Calculated properties

compound	symmetry	case	theory	remark	calculated band gap [eV]	expt.
Ga2PAs	Cm	+3% biaxial strain in the (010) plane, other dimensions held	GW (G0W0 from r2SCAN)	-	1.5	unstrained Ga2PAs (alloy, F-43m): band gap 2.0 eV (300 K)
monoclinic Cs2NpO2(SO4)2	No. 14	-	HSE06	-	3.5	-
tetragonal MgSe	No. 136	-	DSH	-	4.4	MgSe (zinc blende, F-43m): band gap 4.05 eV (300 K)
beta-GaBr2	-	-	HSE06	-	4.1	-
tetragonal RbCu4Se3	No. 123	-	r2SCAN	-	0.0	-
orthorhombic Ba4TeSI2	No. 74	-	HSE06	-	0.0	-
tetragonal BaMn2Sn2	No. 139	-	HISS	-	0.0	-
USnS4	C2/m	-	HSE06	-	0.8	-
hexagonal LuHgPb	No. 194	-	HISS	-	0.0	-
rhombohedral Sr6La2Al5Ta3O24	No. 166	-	HSE06	-	5.0	-
monoclinic Na2Au2SeS5	No. 5	-	BLYP	-	1.4	-
monoclinic SnHfSSe3	No. 8	-	rVV10	-	0.3	-
rhombohedral NaIrS2	No. 166	-	HSE06	-	2.2	-
rhombohedral C16H12I2	No. 166	-	HSE06	-	4.2	-
Ni4Cu3	I4/mmm	+1.5% biaxial strain in the (001) plane, other dimensions held	HSE06	-	0.0	-
hexagonal TaNb7N8	No. 187	-	PBEsol	-	0.0	-
orthorhombic KNdCdTe3	No. 63	-	HSE06	4f levels left out	2.1	-
Cs3BiTe3	Pnma	-	HSE06	-	1.7	-
trigonal AgNiIn3	No. 156	-	LDA	-	0.0	-
trigonal MgMo2(OH)Te4Cl	No. 156	-	HSE06+D3	-	0.8	-
rhombohedral GaAl3AsSb3	No. 160	+1.5% [1-100] uniaxial strain	LDA	doubtful: the gap is so narrow that the bands may be crossed or inverted	0.1	-
rhombohedral SnSiC3	No. 166	in the unit cell of GeSiC3	HSE06	-	0.0	-
monoclinic Li2HgSnS2Te2	No. 5	-	LC-ωPBE	-	6.4	-
cubic SrCaRuH6	No. 216	-	r2SCANh	-	3.5	-
CaMgY2O8	Cm	-	PBEsol	-	0.0	-
InGaTe2	P2/m	-	r2SCAN+rVV10	-	1.1	-
CdRuNi2C	P4/mmm	-	HSE06	-	0.0	-
Nb12Se3S	Fm-3	-	GFN1-xTB (tight binding)	-	0.0	-
orthorhombic Ga2SbAs	No. 31	-	r2SCAN+rVV10	-	0.4	GaAs0.5Sb0.5 (alloy, F-43m): band gap 0.81 eV
orthorhombic CaBeTi2O6	No. 26	-	HSE06	-	4.6	-
tetragonal GeS2	No. 92	-	r2SCAN50+SOC	-	5.6	GeS2 (phase not stated): band gap 3.4 eV
BaB4Se7	Pmn21	-	r2SCAN	-	2.6	-